| compound | symmetry | system | theory | remark | result | observed |
|---|---|---|---|---|---|---|
| Ag2HfSiO5 | P21/c | - | r2SCAN+rVV10 | - | formation energy from the elements -2.34 eV/atom | - |
| Ag2RhMg | P4/mmm | - | r2SCAN | - | Rh 4d projected DOS at the Fermi level (states/eV per Rh atom) 1.04; Ag 4d projected DOS at the Fermi level (states/eV per Ag atom) 0.060 | - |
| (H3O)AsF6 | P-1 | - | HSE06 | - | calculated minimum direct energy gap 8.00 eV; calculated band gap including spin-orbit coupling 7.95 eV | - |
| Cr2CaF10 | C2 | - | r2SCAN+U | has imaginary modes | phonon ω_min (imaginary modes negative) -43 cm^-1; highest phonon frequency ω_max 787 cm^-1; highest long-wavelength LO phonon frequency ωLO 787 cm^-1 | - |
| Fr3Y(AsO4)2 | P-3m1 | - | r2SCAN shifted to the HSE06 gap | - | refractive index perpendicular to the c axis at 589 nm 1.77; refractive index n in the crystallographic c direction at λ = 589 nm 1.75 | - |
| Cu3Au(111)/B-type pentoxide-type Ta2O5(111) interface | - | - | r2SCAN+rVV10 with HSE06 band edges | - | n-type Schottky barrier height 1.05 eV | - |
| film of FeP2(001) [Pnnm] on RbLuSe2(10-14) [R-3m] | - | - | r2SCAN+rVV10 | - | separation work 0.90 J m-2; shortest nearest-neighbour distance across the interface 2.41 Å; interface dipole Δ 1.57 eV | - |
| Ni(001) on Al-ended LiAlO2(101) (γ-LiAlO2 structure) | - | - | r2SCAN+rVV10 | this method failed a lab check: a work of adhesion's change between two substrates | ideal work of separation (W_sep) 1.75 J m-2; work of adhesion (lesser of the work of separation and twice the metal surface energy) 1.75 J m-2; equilibrium wetting angle θeq 113 deg | - |
| cobaltous carbonate (CoCO3) | R-3c | (10-10) slab, outermost layer O, subsurface CoCO | r2SCAN+U | - | energy separation of unfilled surface states below the conduction-band bottom 0.26 eV; tensile surface stress τ averaged over in-plane directions 0.2 N/m | - |
| rubidium cobalt trichloride (RbCoCl3) | P63/mmc | - | r2SCAN+U+rVV10 | - | C11 43.6 GPa; C12 15.2 GPa; C13 8.7 GPa; C33 63.8 GPa; C44 2.2 GPa | - |
| TbRhIn | P-62m | - | r2SCAN | - | imaginary part of the interband dielectric function at 0.5 eV 103; imaginary part of the interband dielectric function at 0.75 eV 66; imaginary part of the interband dielectric function at 1 eV 33; imaginary part of the interband dielectric function at 1.25 eV 27; imaginary part of the interband dielectric function at 1.5 eV 18; imaginary part of the interband dielectric function at 2 eV 14 | - |
| PtGeSe | Pca21 | - | r2SCAN | - | C11 271 GPa; C12 69.1 GPa; C13 66.9 GPa; C22 258 GPa; C23 61.8 GPa; C33 279 GPa | - |
| La10OSe14 | I41/acd | - | rev-vdW-DF2 | - | volume 26.5 Å3/atom | volume 26.52 Å³/atom (153 K, diffraction) |
| HfCoSr4O8 | Cmmm | - | r2SCAN+U | - | electric field gradient Vzz at Co 13.0 ×10²¹ V/m²; electric field gradient asymmetry η at the cobalt nucleus 0.93; Co NQCC (absolute value) 132 MHz; position of the highest-frequency peak in the cobalt NQR spectrum 25.6 MHz; electric field gradient Vzz at Hf -10.7 ×10²¹ V/m²; electric field gradient asymmetry η at the hafnium nucleus 0.04 | - |
| Pb3Zr5Si | P63/mcm | - | r2SCAN | - | imaginary part of the interband dielectric function at 3 eV 16; imaginary part of the interband dielectric function at 5 eV 13 | - |
| Y3Lu5O12 | I212121 | absolute temperature 600 K | r2SCAN | - | force from third-order IFCs as % of that from second-order IFCs at classical thermal displacements 20; four-phonon percentage of the total scattering rate of heat-carrying phonons 5; off-diagonal contribution to lattice thermal conductivity in percent 14 | - |
| PdFr2Br5 | P4/mmm | - | r2SCAN+rVV10 | - | energy above the convex hull 0.0 meV per atom; density ρ 5.22 g/cc | - |
| CuLuS2 (0001) | P63/mmc | - | r2SCAN | - | valence band maximum below the vacuum level 5.42 eV | - |
| RaCN2 | R-3m | - | r2SCAN | - | volume 22.1 Å3/atom | - |
| rhombohedral BiAlO3 | R3c | - | r2SCAN+rVV10 | - | LTC in the direction of easiest heat flow at 300 K from the phonon Boltzmann equation at the r2SCAN level 5.43 W/mK; isotope effect P = κ_pure/κ_nat − 1 on the lattice thermal conductivity at 300 K in vdW-corrected r2SCAN 0.02 % | - |
| PtRb4O2 | R-3m | - | r2SCAN+rVV10 shifted to the HSE06 gap | - | calculated onset energy in excess of the band gap Eg 0.18 eV; direct optical absorption onset E_onset at 10 μm⁻¹ 2.74 eV; direct absorption coefficient at 589 nm 0.00 per μm; limiting efficiency of a 0.5-micrometre-thick solar cell based on the direct absorption spectrum 13.7 % | - |
| Nb5Si4 | P41212 | - | r2SCAN | - | Drude plasma energy ħΩ_p 2.63 eV; √⟨v_F²⟩ 2.71 ×10⁵ m/s; figure of merit ρ0λ 20.7 ×10⁻¹⁶ Ω m²; smallest intraband plasma frequency 2.08 eV; maximum plasma frequency 2.87 eV; ρ0λ along the best axis 18.0 ×10⁻¹⁶ Ω m² | - |
| Y2ScZnN | P4/mmm | - | r2SCAN | - | Y 4d projected DOS at the Fermi level (states/eV per Y atom) 1.11; Sc 3d projected DOS at the Fermi level (states/eV per Sc atom) 0.97; Zn 3d projected DOS at the Fermi level (states/eV per Zn atom) 0.016; N 2p projected DOS at the Fermi level (states/eV per N atom) 0.025 | - |
| Al5InBa5 | P-6m2 | - | r2SCAN | - | ρ × λ (worst axis) 41.6 ×10⁻¹⁶ Ω m²; spin polarization of the current -1 % | - |
| Ni2PdSn4 | R-3m | - | r2SCAN | - | R at λ = 450 nm 61 %; R at λ = 550 nm 58 %; R at λ = 633 nm 56 %; R at λ = 650 nm 57 % | - |
| AgCs | Pm-3m | - | r2SCAN | - | formation energy from the elements 0.11 eV/atom | - |
| IrF3 | R-3c | S on F's site | r2SCAN with HSE06 band edges | - | trap level Et − Ev (+1/0) 0.74 eV; donor ionization energy (+1/0) 2.49 eV; acceptor ionization energy (0/-1) 2.53 eV; trap depth Ec − Et (0/-1) 0.70 eV | - |
| ordered Ba1.5Sr0.5MgS3 | Cm | - | PET-OMat-S (machine-learned potential) | without LO-TO splitting | highest Γ-point phonon frequency 302 cm^-1 | - |
| TiTaMoO6 | P-31c | - | r2SCAN+U shifted to the HSE06 gap | - | refractive index perpendicular to the c axis at 589 nm 2.66; refractive index n in the crystallographic c direction at λ = 589 nm 2.48 | - |
| Y2B3C2 (110) | Cmmm | outermost layer Y, subsurface B | r2SCAN | - | vacuum work function 2.60 eV | - |
| AlCa2AgTe4 | I-42m | - | HSE06 | - | calculated minimum vertical band gap 2.651 eV | - |
| Ir3MgY2Si4 | P-4m2 | - | r2SCAN | - | energy width ΔE of the hyperbolic window 0.00 eV; average interband dielectric loss factor ε″ over the 800–2500 nm band 38 | - |